formula & space group & case & theory & remark & result & expt. \\
\hline
orthorhombic MoRhIr$_2$ & Ama2, No. 40 & - & DFT (r2SCAN) & - & D(E$_F$) 0.63 per eV per atom & - \\
RhPtAl2 & P4/mmm & - & hybrid DFT (HSE06) & - & calculated energy band gap 0.00 eV & - \\
mullite-type Bi$_2$Al$_4$O$_9$ & - & N-on-O substitution (NO), at (x, y, z) = (0.14, 0.07, 0), Wyckoff 4g & hybrid DFT (HSE06) & - & ε(2+/+) − E$_v$ 0.71 eV; E$_c$ − ε(2+/+) 3.38 eV; ε(+/0) − E$_v$ 0.82 eV; E$_c$ − ε(+/0) 3.28 eV; ε(0/-) − E$_v$ 1.61 eV; E$_c$ − ε(0/-) 2.48 eV & - \\
CsSnTaS5 & P-1 & - & r²SCAN+rVV10 & - & average partial charge on cesium by Bader partitioning 0.84 e; average partial charge on tin by Bader partitioning 1.58 e; average partial charge on tantalum by Bader partitioning 2.21 e; average partial charge on sulfur by Bader partitioning -0.93 e & - \\
monoclinic Au$_3$In$_2$Ga$_2$ & C2/m, No. 12 & - & DFT (r2SCAN) & - & Im ε$_{inter}$ at ħω = 0.5 eV 89; Im ε$_{inter}$ at ħω = 0.75 eV 66; Im ε$_{inter}$ at ħω = 1 eV 58; Im ε$_{inter}$ at ħω = 1.25 eV 41; Im ε$_{inter}$ at ħω = 1.5 eV 31; Im ε$_{inter}$ at ħω = 2 eV 22 & - \\
Ni3RhPt4 & I4/mmm & - & DFT (r2SCAN) & - & hyperbolic bandwidth 0.00 eV; average interband contribution to Im(ε) in the 800–2500 nm range 64 & - \\
tetragonal TiIr$_5$P & P4/mmm, No. 123 & - & PET-OMat-S (machine-learned potential) & - & ΔH$_f$ -0.54 eV per atom & - \\
B4 MgSe & - & - & r²SCAN+rVV10 & - & average Mg vibrational frequency ω$_{av}$ 250 cm⁻¹; average Se vibrational frequency ω$_{av}$ 135 cm⁻¹ & - \\
orthorhombic BaZnZr$_2$N$_4$ & Cmcm, No. 63 & - & DFT (r2SCAN) & - & rigidity modulus 83.1 GPa; modulus of elasticity 213 GPa; Poisson's coefficient ν 0.28; crystallographic density D$_x$ 6.59 g/cc; hydrostatic bulk modulus 162 GPa; universal anisotropic index 1.3 & - \\
monoclinic Ti$_2$TaNbC$_4$ & P2/m, No. 10 & - & DFT (r2SCAN) & - & second-order elastic constant C$_{11}$ 567 GPa; second-order elastic constant C$_{12}$ 144 GPa; second-order elastic constant C$_{13}$ 159 GPa; second-order elastic constant C$_{22}$ 581 GPa; second-order elastic constant C$_{23}$ 157 GPa; second-order elastic constant C$_{33}$ 563 GPa & - \\
amorphous silicon zirconium boron oxynitride (Zr/(Si+Zr+B) = 0.1, B/(Si+Zr+B) = 0.09, N/(N+O) = 0.16) & - & - & r²SCAN+rVV10 & a learned potential made the glass & specific heat capacity in the harmonic approximation at 100 K 0.236 kJ/(kg K); specific heat capacity in the harmonic approximation at 150 K 0.375 kJ/(kg K); specific heat capacity in the harmonic approximation at 200 K 0.494 kJ/(kg K); specific heat capacity in the harmonic approximation at 250 K 0.595 kJ/(kg K); specific heat capacity in the harmonic approximation at 300 K 0.679 kJ/(kg K); specific heat capacity in the harmonic approximation at 400 K 0.808 kJ/(kg K) & - \\
monoclinic Y$_4$C$_7$ & P2$_1$/c, No. 14 & - & HSE06 with spin–orbit coupling & - & thermoelectric power of the undoped crystal at 300 K with density-of-states scattering -284 μV K⁻¹; thermoelectric power of the undoped crystal at 600 K with density-of-states scattering -150 μV K⁻¹; thermoelectric power of the undoped crystal at 900 K with density-of-states scattering -122 μV K⁻¹ & - \\
tetragonal LaBi$_2$O$_4$I (102) surface & P4/mmm, No. 123 & top layer O, then O and LaBi$_2$I, from the bulk band edges & DFT (r2SCAN) & - & surface ionization energy 5.71 eV & - \\
hexagonal NdAuSn & P6$_3$mc, No. 186 & - & DFT (r2SCAN) & - & σ$_{abs}$/V for a small spherical nanoparticle in water at λ = 400–700 nm 13 μm²/μm³; σ$_{abs}$/V for a small spherical nanoparticle in water at λ = 700–1350 nm 2.3 μm²/μm³ & - \\
TiCr2 & Fd-3m & at 12 GPa & PET-OMAD-S (machine-learned potential) & - & volume per atom 12.3 Å³ per atom & TiCr2 (P63/mmc) at ambient pressure: volume = 14.05 Å³/atom (diffraction) \\
SrPt2Ge & P63/mmc & (10-10) surface, 3.8 Å film & DFT (PBEsol) & doubtful & density of states N(E) averaged over approximately E$_F$ ± 0.2 eV 0.882 states/eV per atom & - \\
Eu2Co(SO4)2(TeO3)2 & P-1 & 151Eu Mössbauer spectrum & DFT (r2SCAN) & - & Eu isomer shift δ (vs. EuF$_3$) -2.7 mm/s & - \\
rhombohedral Rb$_2$Pb(SeO$_3$)$_2$ & R$\bar{3}$m, No. 166 & - & DFT (r2SCAN) & - & energy above hull (E$_{hull}$) 0.0 meV per atom; cohesion energy 3.78 eV per atom; crystallographic density D$_x$ 5.02 g/cc; formation energy per atom including spin-orbit coupling -1.342 eV per atom & - \\
trigonal GdPdSbO$_6$ & P312, No. 149 & - & hybrid DFT (HSE06) & - & calculated smallest direct band-gap energy E$_g$,dir 3.58 eV; calculated E$_g$^SOC 3.46 eV & - \\
YRh4Zn8 & I4/mmm & - & DFT (r2SCAN) & - & shortest Rh–Zn distance 2.54 Å; shortest Y–Zn distance 2.87 Å & - \\
tetragonal CsLi$_2$TeBr & I4mm, No. 107 & in the CsLi$_2$TeCl lattice & hybrid DFT (HSE06) & - & calculated direct band gap 3.633 eV & - \\
rutile ZnF2 & P42/mnm & O on F's site & r²SCAN with HSE06 band edges & further charges may be stable & unpaired electron number in the q = 0 state 1; unpaired electron number in the q = -1 state 0.00 & - \\
tetragonal Rb$_2$LiNiF$_6$ & I4/mmm, No. 139 & - & r²SCAN+U & - & net magnetization 0.10 Bohr magnetons per atom & - \\
paralstonite BaCa(CO$_3$)$_2$ & - & F-on-O substitution (FO), 6g site at (0.18, 0.65, 0.18), under growth conditions most favorable to the defect & r²SCAN with HSE06 band edges & - & energy of defect formation with the Fermi level at the gap centre 2.24 eV & - \\